DFT results

[r2SCAN+U] CdGaCrO₄ (Imma): nearest-neighbour Ga–O distance = 2.00 Å, nearest-neighbour Cr–O distance = 2.01 Å, nearest-neighbour Cd–O distance = 2.14 Å
[r2SCAN shifted to the HSE06 gap] Sr₂ZnMoO₆ (C2/m): refractive index n along [010] at λ = 589 nm = 2.29, n(589 nm) at 5° from the a axis = 2.30, principal refractive index at 589 nm (axis nearly normal to the ab plane) = 2.31
[r2SCAN+U] Ba2CrNbO6 (P63/mmc): heat of formation = -3.10 eV atom⁻¹
[r2SCAN+rVV10] InBi (Fm-3m): heat of formation = 0.02 eV atom⁻¹
[r2SCAN+rVV10] monoclinic AlGa₃N₄(010) [wurtzite (11-20)] covered by hexagonal Ti₂AlC(0001): d_min (film–substrate) = 1.94 Å, interface dipole Δ = 0.83 eV
[PBEsol+DMFT] FeCo₈ (I4/mmm): largest persistent d-electron local moment in the paramagnet = 1.671 μB, largest equal-time local magnetic moment of any d shell = 2.333 μB, QP mass enhancement = 2.282
[r2SCAN+rVV10] C3H4KN7O (P21), (100) surface, ending in half a plane of N over N, K, half a plane of N and N: outward shift δz of outer N atoms with respect to mid-slab = 0.10 Å
[r2SCAN+rVV10] SbAs (Pmna): volume per atom = 27.4 Å3/atom; vs experiment: SbAs (R-3m): volume 25.35 Å³/atom (diffraction)
[r2SCAN+rVV10] C₆H₈MnN₁₀O₂ (Aea2): phonon free energy at 50 K = 186 meV/atom, phonon free energy at 100 K = 185 meV/atom, phonon free energy at 200 K = 179 meV/atom, phonon free energy at 298 K = 169 meV/atom, phonon free energy at 600 K = 118 meV/atom, phonon free energy at 1000 K = 11 meV/atom
[r2SCAN+rVV10 shifted to the HSE06 gap] C₁₆H₁₈OS (P1̄): refractive index at 589 nm in a direction 27° from the b axis = 1.68, n(589 nm) at 6° from the a axis = 1.81, principal index of refraction at λ = 589 nm with vibration direction 19° from c = 1.86
[r2SCAN shifted to the HSE06 gap] NaHCl2 (R-3m): direct absorption edge (α = 1 μm⁻¹) = 6.84 eV, theoretical energy difference ΔE (absorption onset minus band gap) = 0.04 eV, direct absorption edge (α = 10 μm⁻¹) = 7.43 eV, absorption coefficient at 589 nm from direct transitions = 0.00 per μm, η_max of an ideal 0.5 μm thick solar cell (direct transitions only) = 0.0 %
[r2SCAN+U] Rb₂TiO₃ (Cmce) (remark: with a line 81% as strong at 721 cm⁻¹): wavenumber of the most intense infrared absorption band = 668 cm⁻¹
[HSE06] La₈Pd₉Se₁₂ (I4̄2d): theoretical band gap with SOC = 1.92 eV
[HSE06] Ag2In2Mo9Se11 (C2/c): net magnetic moment μ = 0.00 Bohr magnetons per atom
[r2SCAN+rVV10 with HSE06 band edges] face-centered cubic Au(110)/tetragonal BaTiO₃(100) interface, fit 4 (remark: this method failed a lab check: a barrier's change between two metals on one substrate): n-type Schottky barrier height = 1.37 eV, p-type Schottky barrier height = 1.92 eV
[r2SCAN with HSE06 band edges] HfSiO₄ (I4₁/amd), substitutional Mo on the Si site (Mo_Si): 300 K emission peak width (FWHM) for capture of a VBM hole by the 0 charge state = 0.73 eV
[r2SCAN] TaNiGa (F4̄3m), evaluated at temperature T = 600 K: median phonon mean free path for heat conduction = 72 nm, κ-weighted median phonon speed = 2.9 km s⁻¹, median relaxation time of heat-carrying phonons = 22 ps
[r2SCAN] HfTiAs (Pnma): d ln μ/d ln V of the magnetic moment μ = 11.9, bulk modulus under hydrostatic loading = 146 GPa
[HSE06] Rb₂Li₂BaF₇ (I4/mmm): maximum absolute local magnetic moment on F (atomic-sphere integration) = 0.24 μB
[r2SCAN+rVV10] CaGaNpCl₆ (P3̄1c): theoretical energy gap = 1.97 eV
[r2SCAN+U] Ca₃MnO₄ (C2/m): Pugh's ductility index (B/G) = 1.68, longitudinal wave velocity = 7.67 km s⁻¹, transverse sound velocity = 4.42 km s⁻¹, average elastic wave velocity vm = 4.91 km s⁻¹, Debye temp. = 621 K, minimum lattice thermal conductivity = 1.7 W/(m K)
[PBEsol] RhBiS2 (R-3m), Se substituting for S, 1 in 14: substitution energy = 0.31 eV
[r2SCAN+rVV10] BaGa2SiSe6 (P1): hole effective mass at 21° from the normal to the ac plane = 0.66 m₀, effective mass of holes in a direction inclined at 24° to [11̄1] = 2.1 m₀, effective mass of holes in a direction inclined at 18° to [101̄] = 2.5 m₀
[GFN1-xTB (tight binding)] epsilon-Ti2N (P42/mnm), -3% biaxial strain in the (110) plane: volume per atom = 12.1 Å3/atom; vs experiment: unstrained Ti2N (P42/mnm): volume 12.37 Å³/atom (diffraction)